DFT results

With r²SCAN, we obtain for Sr₂PtZnN (P2₁/m, no. 11) a volume of 22.2 Å³/atom. Calculations on Cd₄OS₃ (Pmn2₁, no. 31) with r²SCAN yield a calculated non-polar reference's band gap of 1.08 eV. With r²SCAN, we obtain for CsSbO(OH)₄ (P-1, no. 2) a quadrupole coupling size (Sb) of 67.9 MHz and a highest NQR line (Sb) of 18.3 MHz. Calculations on matlockite-type NdOCl with r²SCAN yield a rms displacement at 298 K (Nd, c) of 0.077 Å, a rms displacement at 298 K (Nd, perpendicular to c) of 0.070 Å, a rms displacement at 298 K (O, c) of 0.091 Å, a rms displacement at 298 K (O, perpendicular to c) of 0.074 Å, a rms displacement at 298 K (Cl, c) of 0.096 Å and a rms displacement at 298 K (Cl, perpendicular to c) of 0.113 Å. With r²SCAN, we obtain for the (0001) surface of NdPtSn (P-62m) (ending in Nd3Pt over Pt2Sn3) a work function of 3.01 eV. With HSE06, we obtain for C₁₁H₁₈N₂Sn (P-1, no. 2) a calculated least direct gap of 3.93 eV, a calculated band gap with spin-orbit coupling of 3.93 eV and a calculated least direct gap with spin-orbit coupling of 3.93 eV. Calculations on HfTiMn₃Ge₄ (Fmm2, no. 42) with PBEsol yield a net magnetic moment of 0.54 μB/atom. Calculations on Mg6CuAg5 (Cmmm) with r²SCAN yield a states at the Fermi level per eV per atom of its element (Cu 3d) of 0.052 and a states at the Fermi level per eV per atom of its element (Ag 4d) of 0.024. With r²SCAN+U, we obtain for ZnCrRhO₄ (Imma, no. 74) (300 K) a lattice thermal conductivity of 50 W/(m K), an isotopically pure lattice thermal conductivity of 51 W/(m K), a lattice thermal conductivity in 100 nm grains of 17 W/(m K), a lattice thermal diffusivity of 17 mm²/s, an isochoric heat capacity of 2.85 MJ/(m³ K) and a heat capacity weighted anharmonic linewidth percent of frequency of 0.43. Calculations on a film of monoclinic HfO₂(11-1) on YTaO₄(11-1) with r²SCAN+rVV10 yield a work of separation of 2.38 J/m², a shortest distance across of 1.91 Å and an interface dipole of 0.18 eV. With PBEsol+U, we obtain for CaTi₂O₄ (Cmcm, no. 63) a highest polar longitudinal frequency of 745 cm-1. Calculations on Sn3AsTe2 (I4/mmm) with r²SCAN+rVV10 yield a formation energy of -0.16 eV/atom. With r²SCAN+D3(BJ), we obtain for CsLiSnBr6 (P312) (remark: doubtful) a hole mass (harmonic mean over directions) of 3.851 m_e. With r²SCAN+U, we obtain for LiFe(SO₄)(OH) (P2₁/c, no. 14) (remark: One compound that might be among its lowest competing phases, Fe7S8 (from the Materials Project, space group P3_121, with 45 atoms in its primitive cell), went uncalculated, so the energy above the hull may be too low) an energy above hull of 0.0 meV/atom. Calculations on Nb2Sn3Ge (Fdd2) with r²SCAN yield a formation energy of -0.09 eV/atom. With r²SCAN, we obtain for HfZn (Pm-3m, no. 221) a formation energy of -0.23 eV/atom. Calculations on MnGeTe3 (R-3) with r²SCAN yield a net magnetic moment of 0.80 μB/atom. With r²SCAN, we obtain for MoCoNi₃ (Cm, no. 8) (remark: doubtful) a formation energy of 0.02 eV/atom. Calculations on TlGe3SbTe5 (R3m) with HSE06 yield a calculated band gap of 0.58 eV. Calculations on Fe₂Co₃Sn (P-3m1, no. 164) (keeping the Fe₂Co₃Ge lattice) with HSE06 yield a lowest optical phonon at the zone centre (negative if imaginary) of 187.6 cm⁻¹. Calculations on MgCd3Te4 (I-42m) with r²SCAN yield a lowest optical phonon at the zone centre (negative if imaginary) of 39.22 cm⁻¹, a mean lattice thermal conductivity at 300 K of 4.810 W/(m K), a lattice thermal conductivity across the c axis at 300 K of 4.827 W/(m K), a lattice thermal conductivity along the c axis at 300 K of 4.776 W/(m K) and a mean lattice thermal conductivity at 300 K with a single isotope of each element of 4.886 W/(m K). Calculations on Yb₂Ti₂O₅Se₂ (C2/m, no. 12) with HSE06 yield a calculated band gap of 0.87 eV. With r²SCAN + spin-orbit coupling, we obtain for electron carriers in InNb₃O₉ (P2₁, no. 4) a highest power factor over relaxation time (300 K) of 4.8 ×10¹⁰ W/(m K² s), a highest power factor over relaxation time (600 K) of 12 ×10¹⁰ W/(m K² s) and a highest power factor over relaxation time (900 K) of 17 ×10¹⁰ W/(m K² s). Calculations on 6H-BaTcO3 (P63/mmc) with r²SCAN yield a net magnetic moment of 0.00 μB/atom. With r²SCAN+rVV10, we obtain for the HfNi₃ (121) surface (Pmmn, no. 59) (treated as non-magnetic) a work function of 4.47 eV. Calculations on Rb₂MgMnCl₆ (R-3m, no. 166) with r²SCAN+U+rVV10 yield an energy above hull of 5 meV/atom and a density of 3.00 g/cm³. Calculations on K₃NaGa₄O₈ (P2₁, no. 4) with r²SCAN yield a lattice thermal conductivity along a at 300 K by the Boltzmann equation in r2SCAN of 2.09 W/(m K), a lattice thermal conductivity along b at 300 K by the Boltzmann equation in r2SCAN of 1.84 W/(m K), a lattice thermal conductivity along c at 300 K by the Boltzmann equation in r2SCAN of 1.43 W/(m K), a free path beyond which half of the heat is carried at 300 K by the Boltzmann equation in r2SCAN of 20.9 nm, a mean lattice thermal conductivity with one isotope of each element at 300 K by the Boltzmann equation in r2SCAN of 1.79 W/(m K) and a share of the heat-carrying phonons' scattering that is by four-phonon collisions at 300 K by the Boltzmann equation in r2SCAN of 14.2 %. With r²SCAN+rVV10, we obtain for C₉H₁₁Cl₂NO₂ (C2/m, no. 12) an electrons per atom (filled shells, C 2p) of 2.7, a band centre from the valence band top (filled shells, C 2p) of -4.95 eV, an electrons per atom (filled shells, H 1s) of 0.7, a band centre from the valence band top (filled shells, H 1s) of -5.00 eV, an electrons per atom (filled shells, O 2p) of 4.5 and a band centre from the valence band top (filled shells, O 2p) of -3.01 eV. With r²SCAN+rVV10 with HSE06 band edges, we obtain for Te-site N in Cu₂CdGeTeSe₃ (Cm, no. 8) (optimal growth conditions for forming the defect) a formation energy with Fermi level at valence band top (charge 0) of 2.92 eV and a formation energy with Fermi level at valence band top (charge -1) of 2.97 eV. With r²SCAN, we obtain for ordered Sr₀.₅Ca₀.₅Sb₂ (P-1, no. 2) (+1% (001) biaxial strain) a lowest optical phonon at the zone centre (negative if imaginary) of 43.33 cm⁻¹. With r²SCAN+rVV10, we obtain for SrVP (P4/nmm, no. 129) a formation energy of -0.94 eV/atom. Calculations on RbSc5S8 (C2/m) with r²SCAN yield an energy above hull of 3 meV/atom, a cohesive energy of 5.34 eV/atom and a density of 2.95 g/cm³.